First-principles data

Calculations on a-N35Ta65 with r2SCAN (remark: a learned potential made the glass; some cells are partly ordered) yield a vibrational entropy S_vib at 300 K of 3.36 k_B per atom and a zero-point vibrational energy of 50.1 meV/atom.

With r2SCAN, we obtain for BaIn3Ge (I4mm) an energy above hull (E_hull) of 47 meV/atom, an energy of cohesion of 3.06 eV/atom, a DOS at the Fermi level of 0.23 per eV per atom, a Sommerfeld constant without mass enhancement of 2.75 mJ/(mol K²) and a volumetric mass density of 6.41 g/cm^3.

With r2SCAN, we obtain for Ta3Cr2Ru (P4/mmm) an energy above hull (E_hull) of 39 meV/atom, an energy of cohesion of 6.36 eV/atom, a DOS at the Fermi level of 0.44 per eV per atom, a Sommerfeld constant without mass enhancement of 6.18 mJ/(mol K²), a volumetric mass density of 13.77 g/cm^3 and a DFT+SOC formation energy of -0.180 eV/atom.

With r2SCAN, we obtain for Sc3Zr3RuBi2 (P-62m) an energy above hull (E_hull) of 107 meV/atom, an energy of cohesion of 4.92 eV/atom, a DOS at the Fermi level of 0.85 per eV per atom, a Sommerfeld constant without mass enhancement of 17.91 mJ/(mol K²), a volumetric mass density of 7.63 g/cm^3 and a DFT+SOC formation energy of -0.454 eV/atom.

With r2SCAN, we obtain for Ag5PdSn2 (I4/mmm) a directionally averaged linear coefficient of thermal expansion (CTE) at 300 K of 22.80 ppm/K, a Grüneisen parameter at 300 K of 3.074, a Cp at 300 K of 210.08 J/(mol K) and an entropy (298.15 K) of 372.72 J/(mol K).

Calculations on a nanosheet of VPtS4 (C2/m) (2 layers) with PBEsol+DMFT yield a Sommerfeld coefficient γ of 16.278 mJ/(mol K²).

Calculations on La2Ni3PdAs4 (C222) with PBEsol+DMFT yield a Sommerfeld coefficient γ of 10.98 mJ/(mol K²).

With PBEsol+DMFT, we obtain for hexagonal Ni3Sn a Sommerfeld coefficient γ of 6.880 mJ/(mol K²). Measurements on it find a Sommerfeld coefficient of 9 mJ/(mol K²) (from the heat capacity, on a polycrystal).

With r2SCAN, we obtain for Y4PdSe3 (Cmmm) an energy above hull (E_hull) of 31 meV/atom, an energy of cohesion of 5.25 eV/atom, a DOS at the Fermi level of 0.48 per eV per atom, a Sommerfeld constant without mass enhancement of 9.12 mJ/(mol K²) and a volumetric mass density of 5.98 g/cm^3.

With r2SCAN+rVV10, we obtain for Nd2Te5 (Cmcm) (remark: 4f levels left out) an energy above hull (E_hull) of 1 meV/atom, a DOS at the Fermi level of 0.16 per eV per atom, a Sommerfeld constant without mass enhancement of 2.73 mJ/(mol K²), a volumetric mass density of 7.08 g/cm^3 and a DFT+SOC formation energy of -1.300 eV/atom.

With r2SCAN, we obtain for Ta4WMn5 (P4/mmm) an energy above hull (E_hull) of 62 meV/atom, an energy of cohesion of 5.64 eV/atom, a DOS at the Fermi level of 0.29 per eV per atom, a Sommerfeld constant without mass enhancement of 6.8 mJ/(mol K²), a volumetric mass density of 14.09 g/cm^3 and a DFT+SOC formation energy of -0.056 eV/atom.

With r2SCAN+rVV10, we obtain for Tl2CdBr4 (Pbam) a S_vib at 50 K of 98.7 J/(mol K), a S_vib at 100 K of 193.9 J/(mol K), a S_vib at 200 K of 307.3 J/(mol K), a S_vib at 298 K of 375.2 J/(mol K), a S_vib at 600 K of 496.3 J/(mol K) and a S_vib at 1000 K of 585.9 J/(mol K).

Calculations on Ti4N (Cmmm) with r2SCAN+DMFT at 600 K with a fixed double counting yield a percentage of magnetic-ion-derived states at the poorer edge of the DMFT gap Eg, reported as 0 if Eg is zero or set by a wide band of 0.00 % and an electronic heat capacity coefficient by DMFT of 6.5 mJ/(mol K²).

With r2SCAN, we obtain for ordered MnAs0.5P0.5 (Pmma) an energy above hull (E_hull) of 38 meV/atom, an energy of cohesion of 3.64 eV/atom, a DOS at the Fermi level of 0.42 per eV per atom, a Sommerfeld constant without mass enhancement of 2.00 mJ/(mol K²) and a volumetric mass density of 5.56 g/cm^3.

With r2SCAN+rVV10, harmonic, we obtain for CuPt-ordered In2SbAs (R3m) a highest frequency in the r²SCAN phonon dispersion of 218 cm-1, a harmonic vibrational entropy at 298 K from r2SCAN of 165.6 J/(mol K), a softest unstable phonon frequency calculated with the r2SCAN functional (negative, or 0 if there is none) of 0 cm-1, a one-dimensional root-mean-square displacement of antimony at 0 K from r2SCAN of 0.0407 angstrom, an average vibrational frequency of Sb (r2SCAN) of 128 cm-1 and a ⟨F⟩_Sb (r²SCAN) of 146 N/m.

With PBEsol+DMFT, we obtain for Mn2Fe2Co3 (R3m) a Sommerfeld coefficient γ of 57.288 mJ/(mol K²).

With PBEsol+DMFT, we obtain for Zr5RuFe4 (P4/mmm) a Sommerfeld coefficient γ of 18.83 mJ/(mol K²).

Calculations on CuRhSnSe4 (Imma) with r2SCAN yield a constant-volume heat capacity at 50 K of 51.1 J/(mol K), a constant-volume heat capacity at 100 K of 114.1 J/(mol K), a constant-volume heat capacity at 200 K of 155.4 J/(mol K), a constant-volume heat capacity at 298 K of 165.2 J/(mol K), a constant-volume heat capacity at 600 K of 172.2 J/(mol K) and a constant-volume heat capacity at 1000 K of 173.6 J/(mol K).

Calculations on CsCdZnF6 (Imma) with r2SCAN yield an energy above hull (E_hull) of 22 meV/atom, an energy of cohesion of 3.34 eV/atom, a DOS at the Fermi level of 0.25 per eV per atom, a Sommerfeld constant without mass enhancement of 5.31 mJ/(mol K²) and a volumetric mass density of 4.63 g/cm^3.

Calculations on iron monoaluminide (FeAl) (Cmcm) with PBEsol+DMFT yield a Sommerfeld coefficient γ of 29.02 mJ/(mol K²).

With r2SCAN, we obtain for Mg2CuIn8 (P4/mmm) an energy above hull (E_hull) of 44 meV/atom, an energy of cohesion of 2.45 eV/atom, a DOS at the Fermi level of 0.39 per eV per atom, a Sommerfeld constant without mass enhancement of 10.2 mJ/(mol K²) and a volumetric mass density of 6.65 g/cm^3.

With PET-OMAD-S (machine-learned potential), we obtain for cubic boron arsenide (BAs) a directionally averaged linear coefficient of thermal expansion (CTE) at 300 K of 3.970 ppm/K, a Grüneisen parameter at 300 K of 0.755, a Cp at 300 K of 34.80 J/(mol K) and an entropy (298.15 K) of 32.98 J/(mol K). As measured, BAs (F-43m) has a linear thermal expansion coefficient of 3.85 10⁻⁶/K (cubic, X-ray diffraction), a Grüneisen parameter of 0.82 (295 K, from measured expansion), a heat capacity of 32.382 J/(mol K) (298.15 K) and a standard entropy of 31.5 J/(mol K) (298 K).

With r2SCAN, we obtain for ZnGa3 (Cmmm) an energy above hull (E_hull) of 129 meV/atom, an energy of cohesion of 2.37 eV/atom, a DOS at the Fermi level of 0.31 per eV per atom, a Sommerfeld constant without mass enhancement of 2.92 mJ/(mol K²) and a volumetric mass density of 6.76 g/cm^3.

Calculations on MoSn2 (P6222) with r2SCAN yield an energy above hull (E_hull) of 61 meV/atom, an energy of cohesion of 3.99 eV/atom, a DOS at the Fermi level of 0.40 per eV per atom, a Sommerfeld constant without mass enhancement of 2.82 mJ/(mol K²), a volumetric mass density of 8.86 g/cm^3 and a DFT+SOC formation energy of 0.064 eV/atom.

Calculations on a-Ta0.74Ge0.17Ti0.09O2.37 with r2SCAN+rVV10 (remark: a learned potential made the glass) yield a vibrational entropy S_vib at 300 K of 2.41 k_B per atom and a zero-point vibrational energy of 73.2 meV/atom.

Calculations on Sc2Ag (Pnma) with r2SCAN yield an energy above hull (E_hull) of 0.0 meV/atom, an energy of cohesion of 3.84 eV/atom, a DOS at the Fermi level of 0.72 per eV per atom, a Sommerfeld constant without mass enhancement of 5.10 mJ/(mol K²) and a volumetric mass density of 5.04 g/cm^3.

With r2SCAN+rVV10, we obtain for SrYAgTe2S (Cmcm) a S_vib at 50 K of 39.0 J/(mol K), a S_vib at 100 K of 103.8 J/(mol K), a S_vib at 200 K of 193.2 J/(mol K), a S_vib at 298 K of 250.2 J/(mol K), a S_vib at 600 K of 352.8 J/(mol K) and a S_vib at 1000 K of 429.0 J/(mol K).

With r2SCAN, we obtain for CoBe12 (I4/mmm) an energy above hull (E_hull) of 59 meV/atom, an energy of cohesion of 3.88 eV/atom, a DOS at the Fermi level of 0.15 per eV per atom, a Sommerfeld constant without mass enhancement of 4.7 mJ/(mol K²) and a volumetric mass density of 2.67 g/cm^3. In experiments on it, the density is 2.493 g/cm³ (X-ray density).

With r2SCAN, we obtain for FeB-type lanthanum monosilicide (LaSi) (Pnma) a Cp at 300 K of 48.4 J/(mol K), a mass-specific heat capacity at 300 K of 0.289 kJ/(kg K) and an electronic heat capacity of 0.8 J/(mol K).

Calculations on Ca4In5Ga2 (P2/m) with r2SCAN yield an energy above hull (E_hull) of 128 meV/atom, an energy of cohesion of 2.83 eV/atom, a DOS at the Fermi level of 0.49 per eV per atom, a Sommerfeld constant without mass enhancement of 12.6 mJ/(mol K²) and a volumetric mass density of 5.06 g/cm^3.

With PBEsol+DMFT, we obtain for PdPt7Si4 (I-42m) a Sommerfeld coefficient γ of 6.74 mJ/(mol K²).

With r2SCAN, we obtain for L12 Mn3Sb a constant-volume heat capacity at 50 K of 31.6 J/(mol K), a constant-volume heat capacity at 100 K of 69.2 J/(mol K), a constant-volume heat capacity at 200 K of 90.4 J/(mol K), a constant-volume heat capacity at 298 K of 95.2 J/(mol K), a constant-volume heat capacity at 600 K of 98.8 J/(mol K) and a constant-volume heat capacity at 1000 K of 99.2 J/(mol K).